{"formula": "Y3S4", "sg": "R3m", "xc": "vdW-DF-cx", "magnetic moment [μB/atom]": 0.00}
{"formula": "Hf3TiP4", "sg": "P3m1", "xc": "r2SCAN", "resistivity times mean free path along worst axis [×10⁻¹⁶ Ω m²]": 45.5}
{"formula": "BiPd2ZrS6", "sg": "Pm", "xc": "r²SCAN+rVV10", "density [g/cm³]": 5.41, "energy above competing phases [meV/atom]": 63, "cohesive energy [eV/atom]": 4.38}
{"formula": "TiNbInC", "sg": "P-6m2", "xc": "r2SCAN", "resistivity times mean free path along worst axis [×10⁻¹⁶ Ω m²]": 36.7}
{"formula": "In4AsP3", "sg": "Amm2", "case": "(100) surface", "xc": "r²SCAN+rVV10", "surface energy [J/m2]": 0.80}
{"formula": "Sn2MoO6", "sg": "P4_2/mnm", "xc": "r²SCAN+U and HSE06", "remark": "has imaginary modes", "electronic permittivity": 4.68, "refractive index": 2.16, "birefringence": 0.134, "reflectance below the gap": 0.135, "electronic polarisability [Å³ per formula unit]": 14.1, "highest polar longitudinal frequency [cm-1]": 761}
{"formula": "Mg2Cd2Zn3S7", "sg": "P1", "case": "neutral Zn on the Cd site (site 2 of 2), 28-atom supercell, referenced to the pure elements", "xc": "r2SCAN", "formation energy [eV]": -0.30}
{"formula": "Mn2Ni3Pd3", "sg": "Pmmm", "xc": "r2SCAN", "formation energy [eV/atom]": -0.24}
{"formula": "C3H7N2NaO5", "sg": "P212121", "xc": "r²SCAN+rVV10 shifted to the HSE06 gap", "refractive index at 589 nm (along a)": 1.63, "refractive index at 589 nm (along b)": 1.60, "refractive index at 589 nm (along c)": 1.55}
{"formula": "Rb3UCl7", "sg": "Cm", "xc": "r²SCAN+U", "energy above hull [meV/atom]": 30, "density [g/cm³]": 3.24}
{"formula": "Au7P10I", "sg": "P-62m", "xc": "r2SCAN", "shear modulus [GPa]": 40.5, "Young's modulus [GPa]": 105, "Poisson ratio": 0.30, "density [g/cm³]": 7.96, "hydrostatic bulk modulus [GPa]": 85.2, "universal anisotropy index": 2.4}
{"formula": "perovskite-type YRh3B", "sg": "Pm-3m", "case": "(1 1 1) slab, top layer half a plane of B, then YRh3", "xc": "r2SCAN", "outer atoms move out from slab middle (B) [Å]": -0.16}
{"formula": "Mg2Ni", "sg": "I4/mcm", "observed": "Mg2Ni (P6222): formation enthalpy -39.7 kJ/mol (by calorimetry)", "xc": "r2SCAN", "formation energy [eV/atom]": -0.12}
{"formula": "KSr3Br7", "sg": "Cmcm", "xc": "r²SCAN+rVV10", "mean Bader charge (K) [e]": 0.84, "mean Bader charge (Sr) [e]": 1.62, "mean Bader charge (Br) [e]": -0.81}
{"formula": "MgHg2Cd2Se5", "sg": "I-4m2", "case": "positive charge carriers (holes)", "xc": "HSE06 + SOC", "Seebeck coefficient at 300 K (doping 1e+18 per cm³) [μV/K]": 483, "Seebeck coefficient at 300 K (doping 1e+19 per cm³) [μV/K]": 294, "Seebeck coefficient at 300 K (doping 1e+20 per cm³) [μV/K]": 142, "Seebeck coefficient at 300 K (doping 1e+21 per cm³) [μV/K]": 37}
{"formula": "β-CdP2", "sg": "P4_32_12", "case": "(1 0 1) slab, top layer CdP, then P", "xc": "r2SCAN", "tensile surface stress averaged over directions [N/m]": 0.8}
{"formula": "TiMoN", "sg": "P4/nmm", "xc": "r2SCAN", "wavelength (dip in reflectance) [nm]": 690, "reflectance (dip in reflectance) [%]": 54}
{"formula": "Sn3HgS4", "sg": "Cmmm", "xc": "r2SCAN", "lowest optical phonon at the zone centre (negative if imaginary) [cm⁻¹]": -69.08}
{"formula": "V5Fe4B2", "sg": "Cmmm", "case": "j: 0.4, double counting: fixed, bands: r2scan, kelvin: 600", "xc": "r²SCAN+DMFT at 600 K with J = 0.4 eV and a fixed double counting", "magnetic ions' share of the states at the poorer edge of the gap by DMFT, taken as 0 if there is no gap or a wide band sets it [%]": 0.00}
{"formula": "In3GaSbAs3", "sg": "P3m1", "xc": "PBEsol", "lowest optical phonon at the zone centre (negative if imaginary) [cm⁻¹]": 28.18}
{"formula": "BaMgIn2Sn", "sg": "Imm2", "case": "119Sn Mössbauer spectroscopy", "xc": "r2SCAN", "isomer shift against CaSnO3 or SnO2 (Sn) [mm/s]": 1.97, "quadrupole splitting (Sn) [mm/s]": 1.35, "field gradient Vzz (Sn) [×10²¹ V/m²]": -16.3, "field gradient's asymmetry (Sn)": 0.14}
{"formula": "cubic Ni3Ge(100)/monoclinic Bi2O3(10-1) interface", "xc": "r²SCAN+rVV10 with HSE06 band edges", "remark": "this method failed a lab check: a barrier's change between two metals on one substrate", "electron barrier [eV]": 1.09, "hole barrier [eV]": 1.97}
{"formula": "V2MoS8", "sg": "Cmm2", "xc": "PBEsol+DMFT", "largest lasting moment of a d shell in the paramagnet [μB]": 0.121, "largest instantaneous moment of a d shell [μB]": 1.738, "mass enhancement of the quasiparticles": 1.092}
{"formula": "amorphous WO3", "case": "holes trapped by the film itself", "xc": "HSE06", "remark": "this method missed its lab check; a learned potential made the glass", "standard deviation over sites of the vertical level above valence band (charge +1 to 0) [eV]": 0.21}
{"formula": "Au7Ga3Sn", "sg": "C2/m", "xc": "r2SCAN", "field gradient Vzz (Sn) [×10²¹ V/m²]": -25.1, "field gradient's asymmetry (Sn)": 0.64}
{"formula": "GeS2", "sg": "P42/nmc", "xc": "r²SCAN+D4", "barrier to sliding [meV/Å²]": 3.83, "barrier to sliding, at the harder gap if there are two [meV/Å²]": 3.83}
{"formula": "P63/mmc Zn(0001) on Cm AlGa3N4(010) [wurtzite (11-20)]", "xc": "r²SCAN+rVV10 with HSE06 band edges", "remark": "this method failed a lab check: a barrier's change between two metals on one substrate", "electron barrier [eV]": 1.41, "hole barrier [eV]": 2.32}
{"formula": "PaRu3C", "sg": "Pm-3m", "xc": "Meep, on r²SCAN+rVV10", "wire-grid extinction ratio at 365 nm [dB]": 48.8, "wire-grid transmittance at 365 nm [%]": 58}
{"formula": "ScTi2In4", "sg": "I4/mmm", "xc": "r2SCAN", "nearest neighbours (Ti–Ti) [Å]": 2.91, "nearest neighbours (In–In) [Å]": 2.92, "nearest neighbours (Sc–In) [Å]": 2.98}
{"formula": "double perovskite Sr2AlTaO6", "case": "mobile electrons", "xc": "r²SCAN + SOC", "highest power factor over relaxation time (300 K) [×10¹⁰ W/(m K² s)]": 9.1, "highest power factor over relaxation time (600 K) [×10¹⁰ W/(m K² s)]": 31, "highest power factor over relaxation time (900 K) [×10¹⁰ W/(m K² s)]": 53}
{"formula": "Ca2CeF8", "sg": "C2/m", "xc": "HSE06", "theoretical band gap [eV]": 3.88}
{"formula": "Sc2AsTe", "sg": "P6_3/mmc", "case": "neutral Sc vacancy defect, 32 atoms/cell", "xc": "HSE06", "remark": "doubtful: the average over energy may be far from the value at the Fermi level itself, and can even change the other way", "density of states within about 0.4 eV of the Fermi level [states/eV per atom]": 0.339}